With GGA-PBEsol, we obtain for rock-salt calcium selenide (P = 1.5 GPa) a K0 of 59 GPa. Measurements on CaSe (Fm-3m) at ambient pressure find a bulk modulus of 51 GPa. Calculations on cesium tetraperoxotantalate (I-42m, No. 121) with r²SCAN yield a formation energy of -1.6 eV/atom. Calculations on GaSrGeH (P3m1, No. 156) with PET-OMAD-S (machine-learned potential) yield a K0 of 49 GPa. Calculations on CuBa2O2Cl (R-3m, No. 166) with HSE yield a theoretical E_gap of 3.9 eV. With HSE06@PBE, we obtain for the (11-20) surface of sodium bismuth sulfide (R-3m, No. 166) (6.0-Å-thick slab) a conduction band minimum below the vacuum level of 3.8 eV. Calculations on NaP3 (R-3m, No. 166) with DFT-LDA yield an average volume per atom of 29 Å³ per atom. Calculations on AgNb3S6 (P-62m) with vdW-DF3-opt2 yield a net spin moment of 0.0 μB/atom. With r²SCAN, an upper bound, we obtain for Ge3F8 (C2/m) a potential well depth ΔE of the polar state of 0.0 meV per atom and an energy barrier for polarization reversal of 0.0 meV per atom. With GW (G₀W₀@PBE), we obtain for ordered CdS0.5Te0.5 (P-4m2, No. 115) a theoretical minimum vertical band gap of 1.091 eV. With r²SCAN, we obtain for cesium auride (P6_3/mmc, No. 194) a net spin moment of 0.0 μB/atom. With GGA-PBE, we obtain for Zn2SiS4 (Pc, No. 7) a density of 3.27 g/cc, a signed distance to the hull of all other phases (positive above) of 40 meV per atom and an E_coh of 3.44 eV/atom. Calculations on Ga4Ni3Ge3 (Im-3m, No. 229) with r²SCAN yield a density of 7.49 g/cc, an E_coh of 3.80 eV/atom and a density of states at the Fermi energy of 0.516 per eV per atom. Calculations on ZrIn2Br6 (P4/mnc, No. 128) with r²SCAN+rVV10 yield a formation energy of -1.2 eV/atom. Calculations on TiLaSrO4 (I4mm, No. 107) with r²SCAN yield a density of 5.83 g/cc, a signed distance to the hull of all other phases (positive above) of 31 meV per atom, an E_coh of 6.48 eV/atom and a density of states at the Fermi energy of 0.27 per eV per atom. Calculations on ordered Zr0.5Ti0.5C (P4/mmm, No. 123) with PET-OMAD-S (machine-learned potential) yield a shear modulus (VRH average) of 145.1 GPa, a Young's modulus (Voigt–Reuss–Hill average) of 358.0 GPa, a highest phonon frequency at q = 0 for the cell used in the calculation of 632.1 cm^-1, a formation energy referenced to the Fm-3m phases of ZrC and TiC of 97.15 meV per atom, a polycrystalline Poisson's ratio ν (Hill average) of 0.233 and an aggregate compressional wave velocity VP of 8.385 km/s. Calculations on CsSb4O6I (P6/mmm, No. 191) with HSE yield a theoretical E_gap of 3.3 eV. With r²SCAN+U, we obtain for Ni3LiO4 (Pm-3m, No. 221) an average volume per atom of 9 Å³ per atom. With r²SCAN+rVV10, we obtain for lead zirconate (R3c, No. 161) a density of 8.04 g/cc, a signed distance to the hull of all other phases (positive above) of 27 meV per atom and an E_coh of 6.29 eV/atom. Measurements on PbZrO3 (Pbam) find a density of 8.3 g/cm³. Calculations on Sc4SN3 (Pm-3m, No. 221) with rSCAN (remark: doubtful: it includes the strain energy of another functional's geometry) yield a formation energy referenced to the Fm-3m phases of ScS and ScN of 256.7 meV per atom. With PBEsol+DMFT at 600 K, we obtain for NaFe2VS4 (Cm) (double counting: following, kelvin: 600) a proportion of states on the magnetic ions at the poorer edge of the DMFT band gap, defined as 0 if the gap is absent or set by a broad band of 58 %. Calculations on MoSe2 (P-6m2) with HSE06+D3 yield a net spin moment of 0.0 μB/atom. With GW (G₀W₀@PBE), we obtain for PbAs2O6 (P-31m) a theoretical E_gap of 4.0 eV. With r²SCAN+U, we obtain for cobalt oxyhydroxide (Cmc2_1, No. 36) (spin-unpolarized) a K0 of 119 GPa. Calculations on AgCl (P63mc) with GFN1-xTB (tight binding) yield an average volume per atom of 28 Å³ per atom. Experimentally, AgCl (Fm-3m) has a volume of 21.33 Å³/atom (diffraction).